First-principles data

r2SCAN+rVV10 shifted to the HSE06 gap predicts that C7H15BF3N3O3S [P-1] has a principal refractive index at 589 nm (31° from b) of 1.53, a n at 589 nm along the indicatrix axis 36° from the crystallographic c axis of 1.62 and a n at 589 nm along the indicatrix axis 55° from the crystallographic c axis of 1.65. DFT (r2SCAN) gives Ir2MnTi [P4/mmm] (remark: metallic, and in good metals electrons carry most of the heat) a Pugh's ratio B/G of 2.13, a P-wave velocity VP of 5.19 km s⁻¹, a transverse sound velocity of 2.79 km s⁻¹, a Debye-averaged speed of sound of 3.12 km s⁻¹, a Debye temperature (ΘD) of 382 K and a minimum phonon thermal conductivity of 1.0 W m⁻¹ K⁻¹. DFT (r2SCAN) gives Cu8SiSe6 [Pmn21] an E_f of -0.2 eV atom⁻¹. r2SCAN+U shifted to the HSE06 gap gives FeMg2O3 [P-1] a direct absorption onset at α = 1 μm⁻¹ of 3.81 eV, a theoretical onset–gap separation (E_onset − E_gap) of 0.62 eV, a direct absorption onset at α = 10 μm⁻¹ of 3.87 eV, a direct optical absorption coefficient α at λ = 589 nm of 0.00 per μm and a η_max of an ideal 0.5 μm thick solar cell (direct transitions only) of 0.4 %. r2SCAN+rVV10 with HSE06 band edges predicts that trigonal SrSb2O6(11-20)/rhombohedral Al2O3(01-12), coincidence cell 2 has a VBM of the film relative to the substrate of -0.172 eV and a CBM of the film relative to the substrate of -3.51 eV. BEEF-vdW predicts that a K2Se4TlV(001) slab [I-42m] (7.6 Å thick film) has a theoretical band gap Eg of 1.4 eV. DFT (r2SCAN) gives Ga2RhTi5 [I4/mmm] a shortest Ti–Rh bond length of 2.71 angstrom, a closest Ti–Ti contact distance of 2.71 angstrom and a shortest Ti–Ga bond length of 2.72 angstrom. r2SCAN+U gives orthorhombic CrVO4 [Cmcm] (at 300 K) a phonon frequency below which 50% of the heat is carried for a grain size of 100 nm of 130 cm⁻¹ and a phonon frequency below which 90% of the heat is carried for a grain size of 100 nm of 290 cm⁻¹. HSE06 + spin-orbit coupling gives free carriers (electrons) in BaCa2In6O12 [P-6] a thermoelectric power (TEP) at 600 K with doping of 1e+18 per cubic centimetre of -418 μV/K, a thermoelectric power (TEP) at 600 K with doping of 1e+19 per cubic centimetre of -227 μV/K and a thermoelectric power (TEP) at 600 K with doping of 1e+20 per cubic centimetre of -77 μV/K. hybrid DFT (HSE06) predicts that CaSe4Sr3 [P4/mmm] has a theoretical band gap Eg of 3.0 eV. full matrix elements in PBEsol, on HSE06's bands gives CaN2Sn [R-3m] (carriers: electrons) a μe from full e–ph matrix elements of 940 cm2/V·s. PET-OMat-S (machine-learned potential) gives yttrium monosulfide (YS) [P6_3/mmc] (initially NiAs-type) an E_f of -1.9 eV atom⁻¹. DFT-PBEsol predicts that arsenic at the tellurium position (As_Te) (site 3 of 5) in a sheet of Ga4In2SeTe5 (on 1 of 15 sublattice sites) has a substitutional energy of 1.3 eV. PET-OMat-S (machine-learned potential) gives Ge2Si5Sn [Pmm2] (under biaxial strain of -1.2% in the (100) plane) a lowest zone-center optical phonon frequency (negative if imaginary) of 68.00 cm⁻¹. DFT (r2SCAN) predicts that Ag3GaY [Pmmn] has an ε2^inter(3 eV) of 11 and an ε2^inter(5 eV) of 5.5. DFT-PBEsol predicts that tetragonal CuO2Sr (+2.25% uniaxial strain parallel to [100]) (remark: without LO-TO splitting) has a highest optical phonon frequency at Γ of 544 cm⁻¹. As measured, unstrained CuO2Sr (Cmcm) has a highest zone-centre phonon of 580 cm⁻¹ (single crystal, polarized far-infrared reflectivity fit). DFT (r2SCAN) predicts that Mg2YZn2 [I4/mmm] has an unscreened plasma frequency of 6.20 eV, a √⟨v_F²⟩ of 7.53 ×10⁵ m/s, a ρ0 × λ of 9.95 ×10⁻¹⁶ Ω m², a lowest free-carrier plasma energy of 5.54 eV, a largest principal plasma frequency of 6.51 eV and a ρ × λ (best axis) of 9.11 ×10⁻¹⁶ Ω m². DFT (r2SCAN) predicts that MoCoB [Pnma] has an elastic stiffness constant C11 of 555 GPa, an elastic stiffness constant C12 of 252 GPa, an elastic stiffness constant C13 of 174 GPa, an elastic stiffness constant C22 of 513 GPa, an elastic stiffness constant C23 of 222 GPa and an elastic stiffness constant C33 of 592 GPa. r2SCAN+rVV10 predicts that β-BiKP2Se6 has a cell volume per atom of 27 Å3/atom. As measured, it has a volume of 27.13 Å³/atom (diffraction). DFT (r2SCAN) gives Co4Pd9Ti11 [Cmmm] a ρλ along the worst axis of 24.7 ×10⁻¹⁶ Ω m² and a current spin polarisation P of 14 %. r2SCAN+rVV10 with HSE06 band edges predicts that triclinic Ca2V2O7(101)/tetragonal CaMoO4(112) has a VBM of the film relative to the substrate of 0.000866 eV and a CBM of the film relative to the substrate of -0.309 eV. r2SCAN+U gives CuMgO6SnV [P2_1/c] a cell volume per atom of 12 Å3/atom. WC gives Cu2O4Si [I-42d] (under biaxial strain of +0.8% in the (001) plane) a D(E) averaged from about 0.4 eV below to about 0.4 eV above EF of 0.902 states/eV per atom, a spin polarization near EF of -16.46 % and a maximum local spin moment of 0.227 μB. DFT (r2SCAN) gives Ca3Zr2SnN6 [C2/m] (at 300 K) a lattice contribution to the thermal conductivity along a within one grain of size 100 nm of 5.9 W m⁻¹ K⁻¹, a phonon thermal conductivity in the b direction inside one 100 nm grain of 5.6 W m⁻¹ K⁻¹ and a lattice thermal conductivity along the c axis within a single 100 nm grain of 4.1 W m⁻¹ K⁻¹. r2SCAN+rVV10 predicts that recoil-free γ-ray resonance absorption by tin-119 in K2Se5Sn2 [C2/c] has an isomer shift at Sn nuclei (CaSnO3 or SnO2 standard) of 1.51 mm/s, a quadrupole splitting (QS) at the Sn site of 0.53 mm/s, a principal EFG component Vzz at the Sn site of -5.63 ×10²¹ V/m² and a Sn-site field-gradient asymmetry parameter of 0.91. hybrid DFT (HSE06) gives oxygen at the nitrogen position (O_N) in AlGa3N4 [Pm] (Wyck. 1b, frac. coords. 0.87 0.5 0.16) a (0/+) thermodynamic transition level below the conduction band edge of 0.04 eV. DFT (r2SCAN) gives BaSr2 [Immm] an unscreened plasma frequency of 1.68 eV, a √⟨v_F²⟩ of 2.38 ×10⁵ m/s, a ρ0 × λ of 44.9 ×10⁻¹⁶ Ω m², a lowest free-carrier plasma energy of 1.46 eV, a largest principal plasma frequency of 1.94 eV and a ρ × λ (best axis) of 35.3 ×10⁻¹⁶ Ω m². DFT (r2SCAN) predicts that Pt3In2Ge [Cmcm] has a 5d-projected electron count per Pt site in the occupied bands of 9.0, a band center ε_5d − EF of occupied Pt states of -3.67 eV, a 5s-projected electron count per In site in the occupied bands of 1.2, a band center ε_5s − EF of occupied In states of -5.90 eV, a 5p-projected electron count per In site in the occupied bands of 1.9 and a band center ε_5p − EF of occupied In states of -3.93 eV. r2SCAN+U gives CrMnO6Sn [P4_2nm] a square root of the per-axis mean-square displacement (MSD) of Mn at 298 K of 0.051 angstrom, a square root of the per-axis mean-square displacement (MSD) of Cr at 298 K of 0.054 angstrom, a square root of the per-axis mean-square displacement (MSD) of Sn at 298 K of 0.054 angstrom and a square root of the per-axis mean-square displacement (MSD) of O at 298 K of 0.069 angstrom. DFT (r2SCAN) gives CaO4Y2 [Pnma] a Bader volume averaged over Ca sites of 12.2 Å^3, a Bader volume averaged over Y sites of 12.3 Å^3 and a Bader volume averaged over O sites of 14.9 Å^3. DFT (r2SCAN) predicts that In2LaSc [P4/mmm] has a spin polarisation at the Fermi level of -14 %. GW (G0W0@r2SCAN) gives AlInP2 [P-4m2] a theoretical band gap Eg of 2.5 eV. In the lab, Al0.5In0.5P (alloy, F-43m) shows a smallest direct gap of 2.61 eV (film, 6e+17 carriers per cm³, p-type cladding layer in laser structure, photoreflectance).